Measurements on La2CoO4 (phase not stated) find an ordered moment of 2.9 μB (single crystal, for Co, same in both magnetic phases, not corrected for zero-point reduction, neutron diffraction). When La₂CoO₄ in I4/mmm, No. 139 is calculated with HSE, the maximum local magnetic moment is 2.52 μB, the magnetisation μ0M is 0.00 T and the energy change from FM to the most stable non-FM ordering is -86 meV per magnetic atom.
We ran r²SCAN on Mn4Co3Ni in P4/mmm and found that its maximum local magnetic moment is 3.41 μB, its magnetisation μ0M is 0.34 T, its magnitude of the spin polarisation of the Fermi-level density of states is 44 % and its energy change from FM to the most stable non-FM ordering is -123 meV per magnetic atom.
We ran r²SCAN on Sc₃O₅ in P6̄m2, No. 187 (remark: the magnetic order is undecided) and found that its maximum local magnetic moment is 0.44 μB, its magnetisation μ0M is 0.12 T and its energy change from FM to the most stable non-FM ordering is 0.0 meV per magnetic atom.
We ran r2SCAN+rVV10 on V₂AsSe₂ in C2/m, No. 12 and found that its maximum local magnetic moment is 1.83 μB, its magnetisation μ0M is 0.00 T, its magnitude of the spin polarisation of the Fermi-level density of states is 0.00 % and its energy change from FM to the most stable non-FM ordering is -16.4 meV per magnetic atom.
We ran r²SCAN on Fe₂CoCu in Fm3̄m, No. 225 and found that its maximum local magnetic moment is 3.06 μB, its magnetisation μ0M is 1.94 T, its magnitude of the spin polarisation of the Fermi-level density of states is 45 % and its energy change from FM to the most stable non-FM ordering is 159 meV per magnetic atom.
Experiment gives Sr3Fe2O7 (I4/mmm) an ordered moment of 3.58 μB (for Fe, give or take 0.11, the in-plane moment of an elliptical helix, smaller along c, at 10 K, by neutron diffraction, on a single crystal). We ran r2SCAN+U on Ruddlesden-Popper Sr₃Fe₂O₇ (remark: the magnetic order is undecided) and found that its maximum local magnetic moment is 3.48 μB, its magnetisation μ0M is 0.62 T, its magnitude of the spin polarisation of the Fermi-level density of states is 100 % and its energy change from FM to the most stable non-FM ordering is 1.5 meV per magnetic atom.
When Sr2Ca2MnTiGe2O12 in P1 is calculated with r²SCAN, the maximum local magnetic moment is 2.48 μB, the magnetisation μ0M is 0.00 T and the energy change from FM to the most stable non-FM ordering is -2 meV per magnetic atom.
We ran r2SCAN+U+rVV10 on Ni₂TiRe₂TeO₁₄ in R3, No. 146 and found that its maximum local magnetic moment is 1.72 μB, its magnetisation μ0M is 0.00 T and its energy change from FM to the most stable non-FM ordering is -3 meV per magnetic atom.
We ran r²SCAN on V₂Cr₂C₃ in Cmcm, No. 63 (remark: the magnetic order is undecided) and found that its maximum local magnetic moment is 1.70 μB.
When Ni₃CoO₄ in Pm3̄m, No. 221 is calculated with r2SCAN+U, the maximum local magnetic moment is 2.58 μB, the magnetisation μ0M is 0.00 T and the energy change from FM to the most stable non-FM ordering is -98 meV per magnetic atom.
We ran r2SCAN+rVV10 on GaMoO₂ in P2/c, No. 13 and found that its maximum local magnetic moment is 0.39 μB, its magnetisation μ0M is 0.00 T and its magnitude of the spin polarisation of the Fermi-level density of states is 0.00 %.
Measurements on FeF3 (R-3c) find a saturation magnetisation of 0.004 T (300 K, weak ferromagnetic moment). Measurements on FeF3 (pyrochlore, Fd-3m) find an ordered moment of 3.32 μB (for Fe, neutron diffraction). We ran r2SCAN+U on ReO3-type FeF₃ in Pm3̄m, No. 221 and found that its maximum local magnetic moment is 4.08 μB, its magnetisation μ0M is 0.00 T and its energy change from FM to the most stable non-FM ordering is -175.4 meV per magnetic atom.